First-principles data

* BiPuCl₆ in R-3, no. 148: r²SCAN+rVV10 mean atomic volume 29 A^3/atom
* L12 Fe3Pt in Pm-3m, -1.5% biaxial strain in the (111) plane: HSE mean atomic volume 13 A^3/atom [lab value: unstrained Fe3Pt (Pm-3m): volume = 12.97 Å³/atom (diffraction)]